## K4CdAs2 (space group R-3m)
PBEsol+D3 results
volume per atom: 36.2 Å³/atom
lab value: volume = 38.42 Å³/atom (diffraction)

## Rh2PtB2 (space group Cc)
r2SCAN meta-GGA results
volume per atom: 11.4 Å³/atom

## K3Cu3As2 (space group R-3m)
TM results
volume per atom: 23.2 Å³/atom

## LuCo2In (space group Pmma)
r2SCAN meta-GGA results
volume per atom: 17.4 Å³/atom

## Ba2SnTe2F2 (space group P-4m2)
r²SCAN+rVV10 results
volume per atom: 30.5 Å³/atom

## InSiSe3 (space group P-31m)
HSE06 hybrid DFT results
volume per atom: 27.8 Å³/atom

## Hf2MoPt (space group P4/mmm)
HISS results
volume per atom: 18.0 Å³/atom

## O'3-NaNiO2 (space group C2/m)
r²SCAN+U results
volume per atom: 9.8 Å³/atom
lab value: volume = 9.98 Å³/atom (diffraction)

## Ag2GaBSSe3 (space group P1), +1% biaxial strain in the (001) plane
PBEsol+D3(BJ) results
volume per atom: 19.8 Å³/atom

## CsAuTe (space group Cmcm)
DFT (PBEsol) results
volume per atom: 41.5 Å³/atom
lab value: CsAuTe (Pmma): volume = 39.55 Å³/atom (diffraction)

## Sb4As2Te3 (space group C2/m)
r²SCAN+rVV10 results
volume per atom: 29.2 Å³/atom

## Fe3PtNi2 (space group Cmmm)
DFT (PBEsol) results
volume per atom: 11.7 Å³/atom

## Ru3Rh7 (space group C2/m)
r2SCAN meta-GGA results
volume per atom: 13.7 Å³/atom

## Fe3Sn (space group P63/mmc)
PET-OMat-S (machine-learned potential) results
volume per atom: 13.9 Å³/atom
lab value: volume = 13.98 Å³/atom (diffraction)

## C14H12O2S2 (space group P-1)
r²SCAN+rVV10 results
volume per atom: 9.7 Å³/atom

## Pb2Cd3SeTe4 (space group I4mm)
SevenNet-0 (machine-learned potential) results
volume per atom: 30.7 Å³/atom